First-principles data

KHgInBr6 (P312, no. 149)
functional: DD-PBE0
calculated minimum vertical band gap: 4.363 eV

Sb3O4Br (P4/mmm, no. 123)
functional: evGW0@r2SCAN
calculated minimum vertical band gap: 2.243 eV
median energy of optical transitions: 6.352 eV

SrC2-II
functional: WC
calculated minimum vertical band gap: 2.432 eV

tetragonal SrHfO3
functional: HSE06
calculated minimum vertical band gap: 5.713 eV
expt.: SrHfO3 (Pnma): band gap = 6.1 eV (film, spectroscopic ellipsometry)

CdZnSnO4 (Imma, no. 74)
functional: revM11
calculated minimum vertical band gap: 7.726 eV

SrPtH2 (R-3m, no. 166)
functional: LDA
calculated minimum vertical band gap: 0.933 eV

LiIrTe2 (P-3m1)
functional: HSE06
calculated minimum vertical band gap: 1.050 eV

Pb3SnTi2O9 (P4/mmm, no. 123), P = 1.5 GPa
functional: HSE06
calculated minimum vertical band gap: 2.895 eV

NaClF2 (C2/m)
functional: r2SCAN0
calculated minimum vertical band gap: 5.561 eV

BaZrAs2O8 (P-3, no. 147)
functional: DD-r2SCANH+SOC
calculated minimum vertical band gap: 7.882 eV

Cd2Al2Se3Te2 (P-3m1)
functional: r2SCAN+D3(BJ)
calculated minimum vertical band gap: 1.452 eV

rhombohedral Ba2BiTaO6
functional: HISS
remark: doubtful: the cells may differ in a second way, such as a distortion that only some of them made, so their differences needn't come from the stated change
calculated minimum vertical band gap: 4.170 eV
expt.: Ba2BiTaO6 (R-3): band gap = 3.2 eV (film, 40 nm, optical absorption)